| Compound | Space group | Method | Result | expt. |
|---|---|---|---|---|
| FePt5Cu4 | P4/mmm | r2SCAN | electronic DOS at the Fermi energy 0.58 per eV per atom | - |
| GeF4 | C2/c | rev-vdW-DF2 | mean atomic volume 15.0 A^3/atom | GeF4 (I-43m): volume = 16.50 Å³/atom (diffraction) |
| RuVCl6 | P31m | r²SCAN+U+rVV10 | in-plane electron effective mass m*ab 3.1 m0; electron mass parallel to the c-axis 11 m0 | - |
| ScMgGaAl | Pmmm | r2SCAN | imaginary part of the interband dielectric function at 0.5 eV 25; imaginary part of the interband dielectric function at 0.75 eV 21; imaginary part of the interband dielectric function at 1 eV 18; imaginary part of the interband dielectric function at 1.25 eV 17; imaginary part of the interband dielectric function at 1.5 eV 25; imaginary part of the interband dielectric function at 2 eV 29 | - |